First-principles data

Sr2CaRhO6 (P21/c) by r²SCAN -> electron density of states mass 1.6 m_e, effective density of conduction states at 300 K 4.9e+19 per cm³, distance to the next conduction band of its spin 0.30 eV, hole mass 6.5 m_e, hole density of states mass 5.8 m_e, effective density of valence states at 300 K 3.5e+20 per cm³
Rb2Ni2PuS4 (C2/m) by r²SCAN -> quadrupole coupling size (Ni) 19.6 MHz, highest NQR line (Ni) 9.84 MHz
Ta10SeS3 (P4mm) by r2SCAN+rVV10 (remark: metallic, and in good metals electrons carry most of the heat) -> bulk over shear modulus 1.83, longitudinal sound speed 3.70 km/s, transverse sound speed 2.08 km/s, mean sound speed 2.31 km/s, Debye temperature 266 K, minimum lattice thermal conductivity 0.65 W/(m K)
Mg3CdTe4 (P-43m), Cd vacancy, in the growth that favours it most by r2SCAN+rVV10 with HSE06 band edges -> formation energy with Fermi level at valence band top (charge +2) 1.42 eV, formation energy with Fermi level at valence band top (charge -1) 2.89 eV, formation energy with Fermi level at valence band top (charge -2) 4.32 eV
Ca3Hg2 (P4/mbm), (221) surface by r²SCAN -> work function 2.95 eV
Tl3NdDy2Te6 (C2/m) by r2SCAN+rVV10 -> formation energy -1.24 eV per atom
BaSr2Hf2O7 (I4/mmm) by r²SCAN -> electron Frohlich coupling 2.91, electron polaron binding 178 meV, electron polaron mass 1.3 m_e, hole Frohlich coupling 4.77, hole polaron binding 296 meV, mean longitudinal polar phonon 58 meV
Cu2HfS3 (P21/m) by r²SCAN -> energy above hull 0.0 meV/atom, cohesive energy 4.86 eV/atom, density 5.84 g/cm³, formation energy with spin-orbit coupling -1.023 eV/atom
AgSeF6 (Fm-3m) by r²SCAN -> volume 17.8 Å³ per atom
β-AlGaO3/β-Al1.5Ga0.5O3 on β-AlGaO3(−201) by a dielectric-dependent hybrid with spin–orbit coupling (remark: this method failed a lab check: barrier for holes) -> hole barrier from the first layer into the second 0.203 eV
AgV2O6H (C2/c) by HSE -> calculated least direct gap 3.26 eV, calculated band gap with spin-orbit coupling 3.09 eV
RbNa2Au3Bi2 (R-3m) by r2SCAN+rVV10 -> formation energy -0.36 eV per atom
MgAuPdZn (F-43m) by r2SCAN-L -> volume 15.8 Å³ per atom
BaVAg6 (Pm) by r²SCAN -> magnetic moment 0.00 μB per atom
normal spinel magnesium indium sulfide by r²SCAN -> electronic permittivity 5.61, ionic permittivity 5.78, refractive index 2.37, birefringence 0.000, reflectance below the gap 0.165, electronic polarisability 22.8 Å³ per formula unit
Pb2Sn2HgS5 (Cm), (010)-plane biaxial strain: +0.75% by HSE -> calculated smallest direct gap 1.059 eV, energy relative to the unstrained cell 0.800 meV/atom, mean in-plane stress, positive in tension 0.655 GPa
HfSnO4 (Cmmm), 119Sn Mössbauer spectrum by r²SCAN -> isomer shift against CaSnO3 or SnO2 (Sn) 0.06 mm/s, quadrupole splitting (Sn) -0.52 mm/s, field gradient Vzz (Sn) 5.65 ×10²¹ V/m², field gradient's asymmetry (Sn) 0.86
K2MgBr2Cl2 (I4/mmm) by PET-MAD-S 1.6 (machine-learned potential) -> shear modulus (Hill average) 12.73 GPa, Young's modulus (Hill average) 32.31 GPa, elastic constant C11 47.72 GPa, elastic constant C12 13.05 GPa, elastic constant C13 12.26 GPa, elastic constant C33 40.20 GPa
MgZn3W4O16 (P2) by r²SCAN -> bulk over shear modulus 2.70, longitudinal sound speed 5.55 km/s, transverse sound speed 2.76 km/s, mean sound speed 3.10 km/s, Debye temperature 416 K, minimum lattice thermal conductivity 1.2 W/(m K)
fluorite-type copper dialuminide by r²SCAN -> volume 15.7 Å³ per atom; vs measured: CuAl2 (I4/mcm): volume 14.96 Å³/atom (diffraction)
Y3Ru3Zn8 (C2/m), neutral Ru self-interstitial (Ru_i), 28-site supercell, all Δμ = 0 relative to the elemental phases by PET-MAD-S 1.6 (machine-learned potential) -> formation energy 0.45 eV
LiZrRhSn (F-43m) by PET-OMAD-S (machine-learned potential) -> formation energy -0.77 eV per atom
thorium monoarsenide (Pm-3m) by r²SCAN -> reflectance (450 nm) 50 %, reflectance (550 nm) 44 %, reflectance (633 nm) 35 %, reflectance (650 nm) 35 %
La2MgNi3Sn4 (P-4m2) by r²SCAN -> colour CIELAB (L*) 74, colour CIELAB (a*) -1, colour CIELAB (b*) 3, colour CIELAB (C*) 3